[WC] YLuCo6B4 (space group P6/mmm): N(E) within ~0.4 eV of E_F = 0.637 states/eV per atom
[GGA-PBEsol] AlB2-type magnesium diboride: atomic volume = 9 A^3/atom; vs measured: volume = 9.68 Å³/atom (diffraction)
[GGA-PBEsol] TiAgAl2 (space group P4/mmm): min. optical phonon freq. at Γ (imag. as negative) = 151.1 cm^-1, phonon-limited basal-plane resistivity at room temperature = 14.75 uOhm cm, c-axis electron-phonon resistivity at room temperature = 9.390 uOhm cm, λ_e-ph = 0.192, electron MFP at room temperature = 12.23 nm
[at 0 K, r2SCAN] RbK3Nb3SbO12 (space group Cm): largest clamped electro-optic coefficient = 109.08 pm/V, maximum clamped electro-optic figure of merit n³r = 1222.2 pm/V, maximum clamped n³r/ε (ε along the applied field) = 9.91 pm/V
[PET-OMAD-S (machine-learned potential)] cubic cadmium fluoride: longitudinal wave speed c_L in a polycrystal = 4.748 km/s, speed of sound (shear waves, polycrystal) = 2.111 km/s, θ_D from elastic constants = 301.2 K; vs measured: longitudinal speed of sound = 4.829 km/s (fluorite, 295 K, Hill average of single-crystal constants, ultrasonic pulse), transverse speed of sound = 2.274 km/s (fluorite, 295 K, Hill average of single-crystal constants, ultrasonic pulse), Debye temperature = 321.9 K (fluorite, 295 K, from elastic constants, Hill average of single-crystal constants, ultrasonic pulse)
[HSE06] Na2PdP2 (space group P4/mbm): computed band gap = 0.0 eV
[GGA-PBE] Hf2TiZr3N4 (space group Cm) (remark: doubtful: it includes the strain energy of another functional's geometry): ΔE_f = -1.3 eV/atom
[GGA-PBEsol] MgBe2N2 (space group P-3m1): min. optical phonon freq. at Γ (imag. as negative) = 323.5 cm^-1, mean phonon thermal conductivity κ_ph at a temperature of 300 K = 41.18 W/(m·K), κ_ph(300 K) perpendicular to the c axis = 47.42 W/(m·K), c-axis component of the lattice thermal conductivity tensor at room temperature = 28.68 W/(m·K), average lattice thermal conductivity of the isotopically pure crystal at room temperature = 43.19 W/(m·K)